{"compound": "double perovskite Ca2AlTaO6", "system": "for T = 600 K", "method": "DFT (r2SCAN)", "third-order anharmonic force in classically sampled thermal configurations as a percent of the harmonic force": 18, "percent 4-phonon contribution to τ⁻¹ of heat-carrying phonons": 10, "coherence contribution to lattice thermal conductivity in percent": 25}
{"compound": "CaMgPd2In4", "space_group": "Amm2", "method": "DFT (r2SCAN)", "density of states at the Fermi energy [per eV per atom]": 0.31}
{"compound": "potassium hydrogen disilicate (KSi2O4(OH))", "space_group": "C2/m", "method": "DFT (r2SCAN)", "stiffness coefficient c44 [GPa]": 23.8, "stiffness coefficient c55 [GPa]": 11.8, "stiffness coefficient c66 [GPa]": 12.9, "stiffness coefficient c15 [GPa]": 0.7, "stiffness coefficient c25 [GPa]": 5.6, "stiffness coefficient c35 [GPa]": 3.1}
{"compound": "EuMgSi2O6", "space_group": "C2/c", "method": "r²SCAN shifted to the HSE06 gap", "refractive index n for 589 nm light polarised at 37° to the c axis": 1.71, "refractive index nb at 589 nm": 1.72, "n (λ = 589 nm, E at 51° to a)": 1.73}
{"compound": "CdPtAl5", "space_group": "P4/mmm", "method": "hybrid DFT (HSE06)", "computed electronic band gap [eV]": 0.00}
{"compound": "MgIr4B4", "space_group": "P42/n", "method": "DFT (r2SCAN)", "formation energy from the elements [eV atom⁻¹]": -0.36}
{"compound": "Ge2Se3S", "space_group": "Cm", "system": "holes", "method": "HSE06 with spin–orbit coupling", "maximum power factor divided by relaxation time at 300 K [×10¹⁰ W/(m K² s)]": 15, "maximum power factor divided by relaxation time at 600 K [×10¹⁰ W/(m K² s)]": 31, "maximum power factor divided by relaxation time at 900 K [×10¹⁰ W/(m K² s)]": 37}
{"compound": "Sr2LaNbN4", "space_group": "Pmn21", "system": "at 600 K", "method": "DFT (r2SCAN)", "third-order anharmonic force in classically sampled thermal configurations as a percent of the harmonic force": 20, "percent 4-phonon contribution to τ⁻¹ of heat-carrying phonons": 7, "coherence contribution to lattice thermal conductivity in percent": 10}
{"compound": "tetragonal germanium phosphide", "method": "DFT (r2SCAN)", "volume [Å3/atom]": 17.9, "measured": "GeP (C2/m): volume = 20.75 Å³/atom (90 K, diffraction)"}
{"compound": "Ti7SiN8", "space_group": "Fm-3m", "system": "(111) surface, ending in 2 N (out of 3 N) over 4 Ti", "method": "DFT (r2SCAN)", "E_vac − EF [eV]": 5.03}
{"compound": "NiAg2Al4", "space_group": "I4mm", "method": "DFT (r2SCAN)", "electronic density of states near the Fermi level (within about 0.2 eV) [states/eV per atom]": 0.380}
{"compound": "BaPdAl3", "space_group": "Cmcm", "method": "DFT (r2SCAN)", "electric field gradient (EFG) Vzz at barium nuclei [×10²¹ V/m²]": 3.02, "Ba-site field-gradient asymmetry parameter": 0.08, "magnitude of e²qQ/h at the Ba site [MHz]": 17.2, "highest pure quadrupole resonance frequency of barium [MHz]": 8.63, "electric field gradient (EFG) Vzz at palladium nuclei [×10²¹ V/m²]": 5.03, "Pd-site field-gradient asymmetry parameter": 0.21}
{"compound": "Sr2CuGaO3S", "space_group": "P4/nmm", "system": "(001) surface, ending in O over Sr", "method": "DFT (r2SCAN)", "specific surface energy [J/m2]": 0.77}
{"compound": "CaInTe2", "space_group": "P-3m1", "method": "vdW-DF-cx", "magnetization M [μB per atom]": 0.00}
{"compound": "TmCoSi2", "space_group": "Cmcm", "method": "DFT (r2SCAN)", "SC gap with 4f magnetism ignored [meV]": 0.13, "London magnetic penetration depth with 4f moments neglected [nm]": 49, "superconducting coherence length without 4f magnetic moments [nm]": 660, "electronic heat capacity coefficient renormalised by electron-phonon coupling [mJ/(K² mol of formula units)]": 5.7, "density of states at the Fermi level for both spins [per eV per atom]": 0.41, "plasma frequency [eV]": 4.9}
{"compound": "Ti4HgGaN2", "space_group": "P-6m2", "method": "DFT (r2SCAN)", "CIELAB lightness L*": 78, "CIELAB red-green coordinate a*": -2, "b* value": 3, "CIELAB chroma": 4}
{"compound": "CsLiTeCl6", "space_group": "P312", "method": "SevenNet-l3i5+D3(BJ) (machine-learned potential)", "c11 [GPa]": 25.29, "c12 [GPa]": 14.69, "c13 [GPa]": 11.87, "c33 [GPa]": 17.77, "c44 [GPa]": 5.08}
{"compound": "NbRhSi", "space_group": "Pnma", "method": "DFT (r2SCAN)", "interband ε2 averaged over 800–2500 nm": 39}
{"compound": "PdSiSe3", "space_group": "C2/m", "system": "+1% uniaxial strain along [100]", "method": "hybrid DFT (HSE06)", "computed lowest direct band-gap energy E_dir [eV]": 2.120}
{"compound": "AuUI6", "space_group": "C2/m", "method": "r²SCAN+rVV10", "formation energy from the elements [eV atom⁻¹]": -0.65}
{"compound": "diantimony trioxide (Sb2O3)", "space_group": "P63mc", "system": "at 8 GPa", "method": "DFT (PBEsol)", "volume [Å3/atom]": 12.7, "measured": "Sb2O3 (Fd-3m) at ambient pressure: volume = 17.10 Å³/atom (diffraction)"}
{"compound": "YMg3(AsO4)(SO4)3", "space_group": "P-4m2", "method": "r²SCAN+U, scaled to measurement", "r2SCAN+U-derived photon energy of Mn(II) emission [eV]": 2.60}
{"compound": "Mg3ZnO4", "space_group": "P4/nmm", "system": "(100) face, 7.5-Å-thick slab", "method": "r²SCAN+rVV10", "specific surface energy [J/m2]": 2.48}
{"compound": "Na2BaWF8", "space_group": "P-1", "method": "r²SCAN+U", "energy above the ground-state hull [meV per atom]": 69, "ρ_calc [g/cm^3]": 4.52}
{"compound": "Mg3SeS2", "space_group": "Cc", "system": "p-type transport", "method": "HSE06 with spin–orbit coupling", "thermopower at 900 K for a doping level of 1e+18 cm⁻³ [μV/K]": 782, "thermopower at 900 K for a doping level of 1e+19 cm⁻³ [μV/K]": 584, "thermopower at 900 K for a doping level of 1e+20 cm⁻³ [μV/K]": 386, "thermopower at 900 K for a doping level of 1e+21 cm⁻³ [μV/K]": 193}
{"compound": "Mn2GeO4", "space_group": "Imma", "method": "r²SCAN+U", "stiffness coefficient c11 [GPa]": 269, "stiffness coefficient c12 [GPa]": 107, "stiffness coefficient c13 [GPa]": 114, "stiffness coefficient c22 [GPa]": 263, "stiffness coefficient c23 [GPa]": 114, "stiffness coefficient c33 [GPa]": 220}
{"compound": "PrAl3(BO3)4", "space_group": "R32", "method": "hybrid DFT (HSE06)", "remark": "4f levels left out", "computed smallest direct band-gap energy Eg,dir [eV]": 7.17}
{"compound": "Sr2Cu3ZnGe4", "space_group": "P-4m2", "method": "DFT (r2SCAN)", "strontium 4d density of states at the Fermi energy per eV per strontium atom": 0.28, "copper 3d density of states at the Fermi energy per eV per copper atom": 0.15, "zinc 3d density of states at the Fermi energy per eV per zinc atom": 0.017, "germanium 4s density of states at the Fermi energy per eV per germanium atom": 0.047, "germanium 4p density of states at the Fermi energy per eV per germanium atom": 0.49}
{"compound": "C13H9BrN2", "space_group": "P-1", "method": "r²SCAN+rVV10", "ΔE(VB1–VB2) [eV]": 0.01}
{"compound": "lithium orthotantalate (Li3TaO4)", "space_group": "C2/m", "method": "DFT (r2SCAN)", "remark": "doubtful: two programs disagree under PBEsol", "ε(0)": 35.3}
{"compound": "tetragonal gadolinium molybdate", "system": "(201) face, terminated by O (out of 3 O) over O, O, Gd, 2 O (out of 3 O) and O, from the bulk band edges", "method": "hybrid DFT (HSE06)", "surface electron affinity (EA) [eV]": 3.72}
{"compound": "CrV3Se8", "space_group": "R-3m", "method": "r²SCAN+rVV10", "electric field gradient (EFG) Vzz at chromium nuclei [×10²¹ V/m²]": -3.91, "Cr-site field-gradient asymmetry parameter": 0.00, "magnitude of e²qQ/h at the Cr site [MHz]": 14.2, "highest pure quadrupole resonance frequency of chromium [MHz]": 7.09, "electric field gradient (EFG) Vzz at vanadium nuclei [×10²¹ V/m²]": 3.76, "V-site field-gradient asymmetry parameter": 0.71}